Computed values

| formula | space group | case | experiment | method | result |
|---|---|---|---|---|---|
| mercury selenide (HgSe) | P3221 | -0.75% uniaxial strain along [1-100] | unstrained HgSe (F-43m): volume = 28.07 Å³/atom (diffraction) | DFT (r2SCAN) | volume 28 Å³ per atom |
| BaMnO2At | Cmcm | - | - | r²SCAN+U+rVV10 | field gradient Vzz (At) 26.3 ×10²¹ V/m²; field gradient's asymmetry (At) 0.24 |
| Pr5NiPb3 | P63/mcm | - | - | DFT (r2SCAN) | net moment without 4f moments 0.70 μB per formula unit; magnetisation without 4f moments 0.029 T; spin polarisation at Fermi level percent without 4f moments 35 |
| PbCdI4 | C2/m | nanosheet, 1 layer | - | r²SCAN+D3(BJ) | cleavage energy 0.2 J/m² |